Calculated properties

Rb6Si10O23 in P-62m
functional: r2SCAN
calculated band gap: 4.72 eV

In8O8Te3S in P4/mmm, with the lattice vectors of Bi8O8Te3S
functional: HSE06
calculated band gap: 0.00 eV

NaBiHf2O6 in R3, +1% uniaxial strain along [11-20]
functional: TASK
calculated band gap: 4.67 eV

K3Ta2AsS11 in Cc, using the r²SCAN-relaxed structure
functional: G₀W₀@r2SCAN
calculated band gap: 3.33 eV
lab value: optical gap 2.21 eV (powder, electronic absorption spectroscopy)

BiMnO3 (bismuth manganite) in Cc
functional: HSE06
calculated band gap: 0.33 eV
lab value: BiMnO3 (monoclinic distorted perovskite, C2/c): band gap 0.9 eV (powder, soft X-ray emission and absorption)

K10Cd4Si4S17 in R3c
functional: HSE06
calculated band gap: 3.67 eV

sodium yttrium plutonium oxide Na2YPuO4 in P2/m
functional: HSE06
calculated band gap: 2.69 eV

beryllium hafnium telluride BeHfTe in Cmcm
functional: r2SCAN
calculated band gap: 0.00 eV